DFT results

formula; space group; system; functional; remark; result; observed
BaTi2O5 (barium dititanate); No. 62; -; r²SCAN shifted to the HSE06 gap; -; "onset of direct absorption at 1 per μm 4.85 eV; computed onset above band gap 0.31 eV; onset of direct absorption at 10 per μm 5.24 eV; direct absorption at 589 nm 0.00 per μm; efficiency of an ideal solar cell 0.5 μm thick by direct absorption 0.0 %"; -
ScMg3; P4/mmm; -; r²SCAN; metallic, and in good metals electrons carry most of the heat; "bulk over shear modulus 1.87; longitudinal sound speed 5.93 km/s; transverse sound speed 3.31 km/s; mean sound speed 3.69 km/s; Debye temperature 386 K; minimum lattice thermal conductivity 0.86 W/(m K)"; -
O12 Ra4 Sn1 Ti2 Zr1; No. 160; -; G0W0 from r²SCAN, with spin-orbit coupling where it matters, averaged at 300 K, over all directions; -; mean hole mass by G0W0 1.14 mₑ; -
Mn3Cr2Ti(PO4)6; P1; -; r²SCAN+U; -; magnetisation 0.19 T; -
O1 Sc2; No. 227; -; GGA-PBEsol; -; formation energy -2.0 eV/atom; -
Ge1 Si1 Ti1; No. 15; -; r²SCAN+DMFT at 600 K with a fixed double counting, paramagnetic; -; "paramagnet's gap by DMFT 0.0 eV; mass enhancement by DMFT 1.11; electronic heat capacity coefficient γ by DMFT, per formula unit 2.6 mJ/(mol K²); largest instantaneous local moment along one axis by DMFT 1.61 μB; paramagnet's largest lasting local moment along one axis by DMFT 0.10 μB"; -
amorphous Hf2Si2O5N2; -; interstitial Li, mean over sites; HSE; "this method failed its lab check in oxides; a learned potential made the glass; the carrier often lies away from the defect"; "transition level above valence band (+1/0) 3.56 eV; transition level below conduction band (+1/0) 0.82 eV"; -
CsC3ON3; P21/c; -; r²SCAN; -; highest polar longitudinal frequency 2272 cm-1; -
Bi2 Hf1; No. 140; -; r²SCAN+rVV10; -; "states at the Fermi level per eV per atom of its element (Hf 5d) 0.28; states at the Fermi level per eV per atom of its element (Bi 6s) 0.023; states at the Fermi level per eV per atom of its element (Bi 6p) 0.20"; -
LiCuGa2Se4; I-4; -; r²SCAN; -; hole mass (harmonic mean over directions) 0.467 m_e; -
CaTi4O9; P4/n; at 600 K; r²SCAN; -; "frequency below which heat is carried (50%) 74 cm-1; frequency below which heat is carried (90%) 547 cm-1"; -
Nb2MoGa2; P4/mbm; -; r²SCAN; -; "states at the Fermi level per eV per atom of its element (Nb 4d) 0.43; states at the Fermi level per eV per atom of its element (Mo 4d) 0.54; states at the Fermi level per eV per atom of its element (Ga 4s) 0.004; states at the Fermi level per eV per atom of its element (Ga 4p) 0.062"; -
SrIrSi; P4/nmm; -; HSE12s; -; lowest optical phonon at the zone centre (negative if imaginary) 96.93 cm⁻¹; -
Ba2 Cu1 Pa1 S5; No. 36; -; HSE; -; "computed least direct gap 1.42 eV; computed band gap with spin-orbit coupling 1.39 eV; computed least direct gap with spin-orbit coupling 1.39 eV"; -
Ag1 W1 Zn2; No. 123; -; AM05; -; formation energy 0.1 eV/atom; -
Gd2Mo3O12 (gadolinium molybdate); No. 15; -; r²SCAN+U, with HSE06's ε∞; -; "highest vibration at Γ, with the longitudinal shift 966 cm⁻¹; static birefringence 0.569"; -
BaZnO2 (barium zincate); No. 63; -1% biaxial strain in the (010) plane; PBEsol+D3(BJ); -; volume 15 Å³/atom; unstrained BaZnO2 (P3121): volume = 16.84 Å³/atom (diffraction)
chalcopyrite BeGeN2; -; -; r²SCAN; -; "mean on site force constant (Be) 212 N/m; mean on site force constant (Ge) 486 N/m; mean on site force constant (N) 356 N/m"; -
C14H20O8; No. 5; -; r²SCAN+rVV10; -; "electrons per atom (filled shells, C 2p) 2.6; band centre from the valence band top (filled shells, C 2p) -5.04 eV; electrons per atom (filled shells, H 1s) 0.7; band centre from the valence band top (filled shells, H 1s) -4.87 eV; electrons per atom (filled shells, O 2p) 4.4; band centre from the valence band top (filled shells, O 2p) -3.43 eV"; -
Ag4 As3 Ba2 Sb1; No. 115; -; r²SCAN; -; "reflectance (450 nm) 40 %; reflectance (550 nm) 36 %; reflectance (633 nm) 27 %; reflectance (650 nm) 25 %"; -
Al1 Bi1 S3; No. 14; -; r²SCAN+rVV10; -; "field gradient Vzz (Bi) -29.4 ×10²¹ V/m²; field gradient's asymmetry (Bi) 0.59; quadrupole coupling size (Bi) 300 MHz; highest NQR line (Bi) 48.5 MHz; field gradient Vzz (Al) -1.63 ×10²¹ V/m²; field gradient's asymmetry (Al) 0.96"; -
L12 TiPd3; Pm-3m; -; GGA-PBEsol; -; phonon-limited resistivity at 300 K 12 μΩ cm; -
HfPdCuIn; F-43m; (110) surface, 9.1 Å film; HSE; -; density of states within about 0.2 eV of the Fermi level 0.374 states/eV per atom; -
SrSe (strontium selenide); No. 194; -; vdW-DF-cx; -; volume 31 Å³/atom; SrSe (Fm-3m): volume = 30.23 Å³/atom (diffraction)